Simulation summary

Formula & Symmetry & System & Method & Result & experimental value \\
\hline
KAsSe$_{2}$ & Cc, #9 & - & r²SCAN+rVV10 & lattice constant a 7.720 Å; lattice constant b 10.449 Å; lattice constant c 12.673 Å; cell angle β 108.74 degrees & - \\
MgPtCuIn & F-43m, #216 & - & r²SCAN & lattice constant a 6.380 Å; density 10.17 g/cm³; mean distance to the nearest neighbour 2.763 Å & - \\
B4N2PAs & R3m & - & r²SCAN & lattice constant a 2.971 Å; lattice constant c 29.01 Å; density 3.980 g/cm³; mean distance to the nearest neighbour 1.711 Å; shortest distance from As to its first shell of neighbours 1.905 Å; longest distance from As to its first shell of neighbours 2.055 Å & - \\
ordered W$_{0.8}$Mo$_{0.2}$ & Fmmm, #69 & +1.6% uniaxial deformation along [010] & r²SCAN & lattice constant a 3.151 Å; lattice constant b 4.552 Å; lattice constant c 22.27 Å; density 17.29 g/cm³; mean distance to the nearest neighbour 2.726 Å; shortest distance from Mo to its first shell of neighbours 2.724 Å & - \\
Ta$_{3}$CrAl$_{2}$C$_{2}$ & P3m1, #156 & - & PBEsol & lattice constant a 3.027 Å; lattice constant c 13.45 Å; density 10.46 g/cm³; mean distance to the nearest neighbour 2.260 Å & - \\
PdGa & P2$_{1}$3, #198 & - & BEEF-vdW & lattice constant a 5.006 Å & a = 4.88 Å (FeSi type (B20)) \\
V$_{2}$PdAgS$_{4}$ & P-3m1, #164 & - & r²SCAN & lattice constant a 3.169 Å; lattice constant c 15.18 Å; density 5.590 g/cm³; mean distance to the nearest neighbour 2.324 Å; shortest distance between two atoms 2.286 Å & - \\
Ca$_{3}$Fe$_{2}$Si$_{3}$O$_{12}$ & Ia-3d, #230 & - & optB86b-vdW & lattice constant a 12.093 Å & a = 12.063 Å (293 K, diffraction) \\
AgBiOSe & P4/nmm & - & HSE06 & lattice constant a 3.994 Å; lattice constant c 9.512 Å; density 9.014 g/cm³; mean distance to the nearest neighbour 2.555 Å; shortest distance between two atoms 2.338 Å & - \\
cadmium(II) telluride & - & +1% uniaxial deformation along [111] & r²SCAN & lattice constant a 6.568 Å; density 5.628 g/cm³; mean distance to the nearest neighbour 2.842 Å; shortest distance from Cd to its first shell of neighbours 2.842 Å; longest distance from Cd to its first shell of neighbours 2.849 Å; mean transverse strain -0.288 % & unstrained CdTe (F-43m): density 5.86 g/cm³ (300 K); unstrained CdTe (β, cubic, F-43m): a = 6.48 Å \\
lithium hexafluoroplumbate(IV) & P-31m, #162 & - & r²SCAN & lattice constant a 4.991 Å; lattice constant c 4.657 Å; density 5.537 g/cm³; mean distance to the nearest neighbour 1.998 Å & a = 5.01, c = 4.66 Å (Li2ZrF6 type) \\
MgLaCuGa & F-43m & Cd substituting for Mg, 1 in 8 & r²SCAN & lattice constant a 6.993 Å; mean distance from the doped site to its 8 nearest neighbours 3.053 Å; change in volume per atom -0.153 % & - \\
TiPdGe & P-6m2, #187 & - & r²SCAN & lattice constant a 4.283 Å; lattice constant c 2.903 Å & - \\
Nb$_{2}$Se$_{3}$ & P2$_{1}$/m, #11 & - & r²SCAN & lattice constant a 6.603 Å; lattice constant b 3.471 Å; lattice constant c 9.282 Å; density 6.803 g/cm³; mean distance to the nearest neighbour 2.578 Å; β of the conventional cell 104.1 ° & a = 6.503, b = 3.434, c = 9.215 Å (diffraction, on the paper's own axes), density 7.012 g/cm³ (Mo2S3 type, X-ray density, X-ray diffraction) \\
CoGaGe & Pnma, #62 & biaxially strained by -1.5% in the (001) plane & r²SCAN & lattice constant a 7.652 Å; lattice constant b 3.919 Å; lattice constant c 5.654 Å; density 7.884 g/cm³; mean distance to the nearest neighbour 2.363 Å; shortest distance from Co to its first shell of neighbours 2.350 Å & - \\
silver monohydride & P6$_{3}$mc, #186 & - & PBEsol & lattice constant a 3.151 Å; lattice constant c 5.063 Å; density 8.305 g/cm³; mean distance to the nearest neighbour 1.919 Å & - \\
ordered Si$_{0.5}$Ge$_{0.5}$ & P3m1, #156 & biaxially strained by +1.5% in the (0001) plane & r²SCAN & lattice constant a 3.973 Å; lattice constant c 15.98 Å; density 3.827 g/cm³; mean distance to the nearest neighbour 2.410 Å; shortest distance from Si to its first shell of neighbours 2.401 Å; longest distance from Si to its first shell of neighbours 2.427 Å & - \\
SnSTe & P6$_{3}$mc, #186 & +1% uniaxial deformation along [1-100] & r²SCAN+D3(BJ) & lattice constant a 3.922 Å; lattice constant c 12.35 Å; density 5.662 g/cm³; mean distance to the nearest neighbour 2.729 Å; shortest distance from Te to its first shell of neighbours 2.884 Å; longest distance from Te to its first shell of neighbours 2.886 Å & - \\
titanite (calcium titanosilicate) & C2/c, #15 & - & revTPSS & lattice constant a 6.595 Å; lattice constant b 8.726 Å; lattice constant c 7.066 Å; cell angle β 113.82 degrees & - \\
Na$_{2}$CuAs & Cmcm, #63 & +1% uniaxial deformation along [001] & HSE06 & lattice constant a 8.830 Å; lattice constant b 7.154 Å; lattice constant c 5.392 Å; density 3.597 g/cm³; mean distance to the nearest neighbour 2.674 Å; shortest distance from As to its first shell of neighbours 2.338 Å & - \\
CdSe & Fm-3m & Re substituting for Cd, 1 in 16 & r²SCAN & lattice constant a 5.678 Å; mean distance from the doped site to its 6 nearest neighbours 2.587 Å; change in volume per atom -0.416 % & - \\
orthorhombic strontium dihydride & - & - & rev-vdW-DF2 & lattice constant a 6.307 Å; lattice constant b 3.826 Å; lattice constant c 7.270 Å & a = 6.382, b = 3.874, c = 7.322 Å (powder X-ray diffraction, on the paper's own axes) \\
Sr$_{3}$AsClBr$_{2}$ & P4/mmm, #123 & S on the Br site, 1 out of 8 & r²SCAN & lattice constant a 6.156 Å; lattice constant c 6.246 Å; mean distance from the doped site to its 4 nearest neighbours 2.896 Å; change in volume per atom -0.826 % & - \\
Na$_{4}$AuIBrCl & P2/m, #10 & +1.6% uniaxial deformation along [001] & r²SCAN & lattice constant a 7.246 Å; lattice constant b 4.216 Å; lattice constant c 7.574 Å; density 4.043 g/cm³; mean distance to the nearest neighbour 2.944 Å; shortest distance from Au to its first shell of neighbours 3.033 Å & - \\